Calculated properties

CeClF4Na (space group C2/m) was studied in DFT-HSE06, where its calculated bandgap equals 2.33 eV. MgNaSb (space group F-43m) was studied in WC, where its calculated bandgap equals 1.05 eV. Ba2Pt5Si (space group I4mm) was studied in DFT-HSE06, where its calculated bandgap equals 0.00 eV. Within DFT-HSE06, the (10-10) surface of TiCu2Al (space group P63/mmc) (3.5 Å film) is found to have a calculated bandgap of 0.00 eV. CuLa2O6Ti (space group P21/c) was studied in r2SCAN+U, where its calculated bandgap equals 1.80 eV. AuCu4Pd (space group F-43m) was studied in DFT-r2SCAN, where its calculated bandgap equals 0.00 eV. Within TPSS, Mo5TaW2 (space group I4/mmm) is found to have a calculated bandgap of 0.00 eV. Ba2CrMoO6 (space group I4/mmm) was studied in DFT-HSE06, where its calculated bandgap equals 1.22 eV. Within DFT-HSE06, CaCl6Cs2Sr (space group Fm-3m) is found to have a calculated bandgap of 6.61 eV. CdInLa2 (space group P4/mmm) was studied in HISS, where its calculated bandgap equals 0.00 eV. Cu2MgSiS4 (space group Pmn21) (on the r2SCAN structure) was studied in an optimally tuned hybrid with spin-orbit coupling, where its calculated bandgap equals 3.44 eV. Experiment gives it a band gap of 3.2 eV (orthorhombic). Within r2SCANh, VMnFeSi (space group F-43m) is found to have a calculated bandgap of 0.55 eV. A (11-20) slab of Au6Ba2MgSi (space group R-3m) (6.7 Å slab) was studied in DFT-HSE06, where its calculated bandgap equals 0.00 eV. Within DFT (LDA), MgO6Ta2 (space group P42/mnm) is found to have a calculated bandgap of 2.83 eV. When it is measured, the optical gap is 4.28 eV (at an unstated temperature, from the absorption edge in transmission, on a single crystal). Within DFT-HSE06, Br6INp (space group C2/m) is found to have a calculated bandgap of 1.68 eV. orthoenstatite-type GeMgO3 was studied in DFT-HSE06, where its calculated bandgap equals 5.03 eV. Measurements on it find an optical gap of 5.68 eV (polycrystal, 295 K, diffuse reflectance). AlCuSe2 (space group P42/m) ((001) in-plane biaxial strain of +0.75%) was studied in DFT-HSE06, where its calculated bandgap equals 3.79 eV. As measured, unstrained AlCuSe2 (chalcopyrite, I-42d) has a band gap of 2.67 eV. Within r2SCAN+rVV10, Li5I4Br (space group P3m1) is found to have a calculated bandgap of 4.60 eV. Within DFT-r2SCAN, AgAuB2Pt6 (space group P6/mmm) is found to have a calculated bandgap of 0.00 eV. LiPdZr4 (space group P4/mmm) was studied in r2SCAN+SOC, where its calculated bandgap equals 0.00 eV. Within DFT-HSE06, C10H7F3N2O2S (space group P-1) is found to have a calculated bandgap of 3.61 eV. Within DFT-HSE06, CrH2C4PO4 (space group Cmce) is found to have a calculated bandgap of 3.14 eV. Within DFT-HSE06, CSe2 (space group P42/mnm) (at 4.5 gigapascals) is found to have a calculated bandgap of 1.68 eV. A (100) slab of InPSr (space group Pnma) (3.7 Å slab) was studied in DFT-HSE06, where its calculated bandgap equals 0.73 eV. Within DFT-HSE06, AuPd2Sb (space group Fm-3m) is found to have a calculated bandgap of 0.00 eV. Within DFT-HSE06, BaIn4Se7 (space group Pmn21) is found to have a calculated bandgap of 2.07 eV. Within B3LYP, InVO4 (space group Cmcm) is found to have a calculated bandgap of 4.94 eV. Within DFT-HSE06, Ti2N2S (space group Cmc21) (+2% uniaxial strain along [001], other dimensions held) is found to have a calculated bandgap of 2.15 eV. RhTi2W2 (space group I4/mmm) was studied in DFT-r2SCAN, where its calculated bandgap equals 0.00 eV. Fe3Ge (space group Pm-3n) was studied in PBEsol+SOC, where its calculated bandgap equals 0.00 eV. GeHfSe (space group P4/nmm) was studied in DFT-HSE06, where its calculated bandgap equals 0.00 eV. Within HSE06 with spin-orbit coupling, beta-SSn (space group Cmcm) is found to have a calculated bandgap of 0.65 eV. Experiment gives SSn (Pnma) a band gap of 1.08 eV (300 K, optical absorption).